## Ba₂Sc₂O₅ in Pbam
DFT (r2SCAN) results
Fröhlich polaron constant α of conduction electrons: 3.00
stabilisation energy of the electron polaron: 191 meV
conduction-band polaron mass: 2.0 m_0
Fröhlich α (holes): 7.00
effective LO phonon energy ħω_LO: 61 meV

## C₁₁H₁₃N₃O₃ in P2₁
hybrid DFT (HSE06) results
calculated Eg: 3.83 eV

## Cu2NiSnO4 in P2/m
r2SCAN+U results
volume: 12.2 Å^3/atom

## Cs₂ZnGeS₄ in Fddd
r2SCAN+rVV10 results
volume: 30.1 Å^3/atom

## AgAuF₄(100) surface in I4/mcm, terminated by 2 F, with AgAu beneath, from the bulk band edges
DFT (r2SCAN) results
E_vac − E_CBM: 5.97 eV

## Ca₂B₂O₅ in P2₁/c
DFT (r2SCAN) results
static dielectric constant κ: 7.1

## Rb₂LiCaCl₅ in Cmc2₁
r2SCAN+rVV10 shifted to the HSE06 gap results
static refractive index n(0): 1.61
electronic contribution to the dielectric constant: 2.59
refractive index at a wavelength of 589 nm: 1.63
double refraction at long wavelengths: 0.013
birefringence (λ = 589 nm): 0.014
Abbe number: 51

## Ni₂RhAl in P4/mmm
r2SCAN+rVV10 results
near-Fermi-level density of states (DOS, window half-width ≈ 0.2 eV): 0.719 states/eV per atom
mean carrier speed at the Fermi energy: 3.605 10⁵ m/s
spin polarization near EF: -24.70 %
largest on-site spin moment: 0.531 Bohr magnetons

## Ba₂PrSbO₆ in R3̄, n-type conduction
hybrid DFT (HSE06) results
thermoelectric power at 600 K and a carrier density of 1e+18 cm⁻³: -561 μV/K
thermoelectric power at 600 K and a carrier density of 1e+19 cm⁻³: -368 μV/K
thermoelectric power at 600 K and a carrier density of 1e+20 cm⁻³: -200 μV/K
thermoelectric power at 600 K and a carrier density of 1e+21 cm⁻³: -70 μV/K

## Ba2Pt4InSn3 in P-4m2
DFT (r2SCAN) results
volume: 24.3 Å^3/atom

## ZnO in P3m1, biaxial ε∥ = -2.4%, (0001) plane
DFT-PBEsol results
remark: without LO-TO splitting
highest optical phonon frequency at Γ: 568 cm^-1
lab value: ZnO (P63mc): highest zone-centre phonon = 552 cm⁻¹ (the silent B1 mode, at 10 K, by inelastic neutron scattering, on a single crystal)

## NiInAtO₆ in P4₂nm
r2SCAN+U results
energy above the convex hull: 82 meV per atom
ρ: 7.24 g cm⁻³
ΔHf (incl. SOC): -0.840 eV/atom

## MoN₂ in P6₃/mmc, uniaxial strain ε = +1.2% along [112̄0]
DFT (r2SCAN) results
lattice parameter a: 2.916 Å
lattice parameter c: 7.712 Å
ρ: 7.191 g cm⁻³
⟨dNN⟩: 1.616 Å
shortest N–X distance (X in the first shell): 1.382 Å
first-shell N bond distance (max.): 1.382 Å

## La₂ZrO₅ in Pnma
DFT (r2SCAN) results
one-dimensional rms displacement of La atoms at 0 K: 0.036 Å
one-dimensional rms displacement of Zr atoms at 0 K: 0.033 Å
one-dimensional rms displacement of O atoms at 0 K: 0.060 Å

## Hf5Zr5Sb6 in Amm2
DFT (r2SCAN) results
saturation magnetic polarisation Js: 0.081 T
P(EF): 24 %

## InOBr in Pmmn, at 300 K
r2SCAN+rVV10 results
heat-carrier mean free path (median): 14 nm
thermal-conductivity-weighted median phonon group velocity: 2.2 km/s
median lifetime of the phonons responsible for heat conduction: 7.8 ps

## Ru₃GaAl₂ in Cmmm
HSE03 results
near-Fermi-level density of states (DOS, window half-width ≈ 0.2 eV): 0.704 states/eV per atom

## Co₂Rh₄Be₃Al₂ in I4/mmm, double counting: fixed, bands: pbesol, kelvin: 600
PBEsol+DMFT at 600 K with a fixed double counting, paramagnetic results
Eg (DMFT, paramagnetic): 0.0 eV
effective mass enhancement from dynamical mean-field theory: 1.96
γ_DMFT per f.u.: 57.0 mJ/(mol K²)
largest PM-state long-lived site magnetic moment along one axis calculated with DMFT: 0.68 Bohr magnetons
largest single-axis instantaneous local moment from dynamical mean-field theory: 1.52 Bohr magnetons

## Ba₆PSe₂Br₃ in C2/m
r2SCAN+rVV10 results
bare plasma frequency ωpl: 3.16 eV
√⟨v_F²⟩: 6.40 ×10⁵ m/s
resistivity–mean free path product (ρλ): 32.3 ×10⁻¹⁶ Ω m²
lowest Drude plasma frequency: 2.93 eV
ωp,max: 3.31 eV
ρ0λ along the best axis: 30.1 ×10⁻¹⁶ Ω m²

## Er₇FeI₁₂ in R3̄
r2SCAN+rVV10 results
me*: 4.10 m_0

## TiNb₅C₅ in Cm, spin-orbit: if heavy
DFT (r2SCAN) results
ω_log (r2SCAN, with any SOC correction): 34.1 meV
clean-limit London penetration depth (r2SCAN, with any spin-orbit correction): 67 nm
ξ_clean (r²SCAN, incl. spin-orbit coupling correction, if any): 913 nm
λep⟨(ħω)²⟩ in r²SCAN, including any correction for spin–orbit coupling: 816 meV²
depairing current density Jd of the defect-free crystal: 2.46 MA/cm²

## I41/amd Sn(110) on P42/mnm CoGa3(100)
r2SCAN+rVV10 results
minimum distance across the interface d_min: 2.51 Å

## SrMg₂ Laves phase
DFT (r2SCAN) results
volume: 31.3 Å^3/atom
lab value: volume = 31.40 Å³/atom (diffraction)

## SrCa₄Ag₅ in P4/mmm
PET-OMat-S (machine-learned potential) results
softest optical mode frequency at q = 0 (negative if unstable): 32.23 cm^-1